First-principles data

LiMgI3 in R3 / LDA / depth of absorption at 30.4 nm by TDDFT: 666.5 nm / depth of absorption at 58.4 nm by TDDFT: 30.8 nm / reflectance at 30.4 nm by TDDFT: 0.03 % / reflectance at 58.4 nm by TDDFT: 3.1 % / depth of absorption at 30.4 nm over that at 58.4 nm: 21.7
Sr2SeS in P4/mmm, #123 / GGA-PBEsol / density: 4.200 g/cm³ / mean distance to the nearest neighbour: 3.047 Å / mean distance from S to its 6 nearest neighbours: 3.047 Å / mean distance from Se to its 6 nearest neighbours: 3.047 Å
HfTiSi2C4 in P3m1, #156, m/n superlattice, m = 1, n = 1 / rev-vdW-DF2 / calculated band gap: 0.97 eV
bismuth chloride in P-3, #147 / r2SCAN+rVV10 / volume: 26.5 Å³ per atom [experiment: BiCl3 (Pna21): volume = 27.58 Å³/atom (diffraction)]
TlFeSbBr6 in P-1, #2 / r2SCAN+rVV10 / density: 4.98 g/cm³ / energy above competing phases: 33 meV/atom / cohesive energy: 2.83 eV/atom
Mg5SnSb2 in R-3m / HSE06 / calculated band gap: 0.22 eV
Y2TiAl3 in R-3m, #166 / r²SCAN / largest atomic moment: 0.69 μB / magnetisation: 0.00 T / size of the spin polarisation at Fermi level: 0.0 % / lead of parallel spins over the best other order: -22 meV per magnetic atom
orthorhombic silicon diselenide / r2SCAN+D4 / calculated band gap: 2.10 eV [experiment: SiSe2 (phase not stated): band gap = 2.4 eV]